Benchmark for 1T-NiTe2

### Lattice constant c
| source | value | notes |
|---|---|---|
| r2SCAN | 5.43 Å | calculated |
| rVV10 | 5.407 Å | calculated |
| PBE0 | 5.338 Å | calculated |
| AM05 | 5.148 Å | calculated |
| r2SCAN+D4 | 5.305 Å | calculated |
| r2SCAN+rVV10 | 5.288 Å | calculated |
| BLYP | 5.931 Å | calculated |
| optB86b-vdW | 5.235 Å | calculated |
| LDA | 5.106 Å | calculated |
| PBEsol | 5.143 Å | calculated |
| rev-vdW-DF2 | 5.245 Å | calculated |
| vdW-DF2 | 5.783 Å | calculated |
| vdW-DF3-opt2 | 5.225 Å | calculated |
| PBE | 5.332 Å | calculated |
| measured | 5.29 Å | CdI2 type (C6) |

### Band gap
| source | value | notes |
|---|---|---|
| HSE06 | 0.00 eV | calculated |
| SG4 | 0.00 eV | calculated |
| PBE | 0.00 eV | calculated |
| vdW-DF3-opt2 | 0.00 eV | calculated |
| r2SCAN+SOC | 0.00 eV | calculated |
| AM05 | 0.00 eV | calculated |
| optB88-vdW | 0.00 eV | calculated |
| r2SCAN | 0.00 eV | calculated |
| revPBE | 0.00 eV | calculated |
| LDA | 0.00 eV | calculated |
| PBEsol+DMFT | 0.00 eV | calculated |
| vdW-DF2 | 0.00 eV | calculated |
| PBEsol | 0.00 eV | calculated |
| MS2 | 0.00 eV | calculated |
| measured | 0 eV | a metal, no gap |

### Entropy at 300 K
| source | value | notes |
|---|---|---|
| PET-OMAD-S (machine-learned potential) | 118.1 J/(K mol NiTe2) | calculated |
| PBEsol | 117.4 J/(K mol NiTe2) | calculated |
| measured | 28.76 cal/(mol K) | standard entropy, 298 K |